Calculated properties

Crystal, Symmetry, System, expt., Theory, Remark, Result
monoclinic HfO2, -, -1% biaxial strain in the (010) plane, "unstrained HfO2 (monoclinic, P21/c): thermal conductivity = 1.14 W/(m K)", r2SCAN, -, "lowest ω_opt(Γ) (< 0 if imaginary) 133.4 1/cm; κ_l,avg (300 K) 14.27 W/m·K; isotopically pure lattice thermal conductivity κ_pure at 300 K, averaged over x, y and z 14.33 W/m·K"
CrMn2NSb, "P4/mmm, tetragonal", -, -, r2SCAN+SOC, -, m_L(Sb) with spins along the a direction 0.001 Bohr magnetons
LaMnO4, "P21/c, monoclinic", -, -, r2SCAN+U, -, B_0 105 GPa
Rb2Al2O(AsO4)2, P-1, -, -, r2SCAN, -, electron mass 10° off the a-axis 0.48 m₀; electron effective mass along an axis tilted 22 degrees from [111] 0.49 m₀; electron effective mass along an axis tilted 16 degrees from [01−1] 0.53 m₀
B24CMg2, "P-4n2, tetragonal", at 600 K, -, r2SCAN, -, lattice contribution to the thermal conductivity 6.0 W/m·K; monoisotopic lattice thermal conductivity 6.3 W/m·K; lattice thermal conductivity at a grain size of 100 nm 5.0 W/m·K; lattice thermal diffusivity 1.4 mm²/s; isochoric heat capacity per unit volume 4.36 MJ/(m³ K); anharmonic phonon linewidth as a percentage of phonon frequency (weighted by heat capacity) 1.4
Bi2O2S3Sr2, "C2/m, monoclinic", -, -, r2SCAN, -, valence-band separation E_v1 − E_v2 1.25 eV
SrSn(001) on RbN3(100), -, -, -, r2SCAN+rVV10, -, d_min (film–substrate) 2.58 Å; potential step due to the interface dipole 0.904 eV
RuSe2, "C2/m, monoclinic", -, RuSe2 (Pa-3): volume = 17.41 Å³/atom (diffraction), r2SCAN+rVV10, -, mean atomic volume 20.6 Å3/atom
AgAl3Ti2, "P3m1, trigonal", -, -, PBEsol, -, lowest ω_opt(Γ) (< 0 if imaginary) 54.94 1/cm
CdSTe4Zn4, "Imm2, orthorhombic", "cerium dopant on a cadmium site, in the growth that favours it most", -, r2SCAN+rVV10 with HSE06 band edges, further charges may be stable, "formation energy (charge +2, Fermi level at VBM) 0.95 eV; formation energy (charge +1, Fermi level at VBM) 0.41 eV; formation energy (charge 0, Fermi level at VBM) 2.20 eV"
Ca2PuRuO6, P21/c, -, -, r2SCAN+U, -, theoretical minimum vertical gap between the valence and conduction bands 0.41 eV; theoretical band gap with SOC 0.29 eV
GdPt2, "Fd-3m, cubic", -, "formation enthalpy = -299.9 kJ/mol (powder, direct synthesis calorimetry)", revPBE, -, enthalpy of formation -1.08 eV per atom
zinc-blende GeSi, -, "germanium vacancy next to a phosphorus dopant on a germanium site, an ordered alloy", -, HSE06, P_Ge–v_Ge(+1) can rearrange into a lower defect; P_Ge–v_Ge can rearrange into a lower defect; shallow levels aren't counted, max. stable charge state 1 e
Pt3Si, "C2/m, monoclinic", -, -, r2SCAN, -, percent change in lattice parameter a per 1% change in volume 0.17; percent change in lattice parameter b per 1% change in volume 0.40; axial strain ε_c (%) at a volume strain of 1% 0.28
K2Mg2InCl7, I4/mmm, -, -, HSE06, -, theoretical electronic band gap 4.99 eV
AgCsS2SeZr, "P21/m, monoclinic", -, -, r2SCAN+rVV10 shifted to the HSE06 gap, -, "theoretical optical absorption onset relative to E_g 0.92 eV; E_onset (direct absorption, α = 10/μm) 2.72 eV; optical absorption coefficient for vertical transitions at a wavelength of 589 nm 1.4 per μm; ideal solar cell efficiency for a 0.5 μm thick absorber with direct absorption only 15.8 %"
Al2Ba, "P6/mmm, hexagonal", -, -, r2SCAN, -, minimum Al–Al interatomic distance 2.64 Å; nearest-neighbour Ba–Al distance 3.72 Å
BiCl6In2K, "R3, rhombohedral", -, -, r2SCAN+rVV10, -, effective mass of conduction electrons within the a–b plane 1.6 m₀; m_e* along c 0.77 m₀
Bi2NbZr6, "P-62m, hexagonal", -, -, r2SCAN, -, main component V_zz of the EFG tensor at Nb 3.68 ×10²¹ V/m²; EFG asymmetry (Nb) 0.00; Nb quadrupolar coupling magnitude 28.5 MHz; highest Nb NQR frequency 4.75 MHz; main component V_zz of the EFG tensor at Bi 3.49 ×10²¹ V/m²; EFG asymmetry (Bi) 0.00
3C-CSi, "F-43m, cubic", tungsten dopant on a carbon site, -, HSE06, -, charge-state transition level (2+/+) referenced to the VBM 1.36 eV; charge-state transition level (2+/+) under the CBM 0.87 eV
Cd3Mg2Se2Te3, "Cm, monoclinic", "neutral lithium interstitial, 30-atom cell, from the pure elements", -, PET-OMat-S+D3(BJ) (machine-learned potential), -, ΔE_f -0.47 eV
Pd2Ti3Zn, "P4mm, tetragonal", -, -, r2SCAN, -, ε_1 at 633 nm 1.6; Im(ε) at 633 nm 25
Ir4MgSi3Y2, "P-4m2, tetragonal", -, -, r2SCAN, -, main component V_zz of the EFG tensor at Y 4.19 ×10²¹ V/m²; EFG asymmetry (Y) 0.13; main component V_zz of the EFG tensor at Mg -0.04 ×10²¹ V/m²; EFG asymmetry (Mg) 0.00; Mg quadrupolar coupling magnitude 0.197 MHz; highest Mg NQR frequency 0.059 MHz
Au2Ba8NiZn, "P2/m, monoclinic", -, -, r2SCAN, -, main component V_zz of the EFG tensor at Ni -1.74 ×10²¹ V/m²; Ni quadrupolar coupling magnitude 6.82 MHz; highest Ni NQR frequency 3.42 MHz; main component V_zz of the EFG tensor at Zn 1.98 ×10²¹ V/m²
non-crystalline 61.4HfO2–20.5Al2O3–18.1SiO2 (mol%), -, -, -, r2SCAN+rVV10, a learned potential made the glass; this method failed its lab check; its conductivities tend to be low, harmonic (Allen-Feldman) thermal conductivity at 600 K 0.986 W/m·K
Co2PtSc3, "P4/mmm, tetragonal", -, -, r2SCAN, -, absorption cross section per unit volume of a small sphere in water from 400 to 700 nm 14 μm²/μm³; absorption cross section per unit volume of a small sphere in water from 700 to 1350 nm 7.9 μm²/μm³
AlGaP2, "P-4m2, tetragonal", small electron polaron, -, r2SCAN, no self-trapped carrier was found, energy gain of the trapped state over the delocalized state 0.00 eV
Ga3RhRu2Sc3, "P-62m, hexagonal", -, -, r2SCAN, -, elastic constant C11 184 GPa; elastic constant C12 149 GPa; elastic constant C13 109 GPa; elastic constant C33 144 GPa; elastic constant C44 57.0 GPa
BeCu2S4Zr, "I-42m, tetragonal", -, -, PBEsol, doubtful, harmonic mean of the directional hole effective masses 1.012 m₀
GeMnNi2O6, "R3, rhombohedral", -, -, r2SCAN+U, -, nearest-neighbour Ge–O distance 1.84 Å; nearest-neighbour Mn–O distance 1.87 Å; nearest-neighbour Ni–O distance 2.01 Å
Ba3MgO9Rh2, "P63/mmc, hexagonal", -, -, r2SCAN, -, mean Bader atomic volume of barium 21.8 Å³; mean Bader atomic volume of magnesium 4.5 Å³; mean Bader atomic volume of rhodium 10.0 Å³; mean Bader atomic volume of oxygen 12.6 Å³
Nb2O8Pb3, "R-3m, rhombohedral", -, -, LDA, doubtful: it includes the strain energy of another functional's geometry, enthalpy of formation -2.15 eV per atom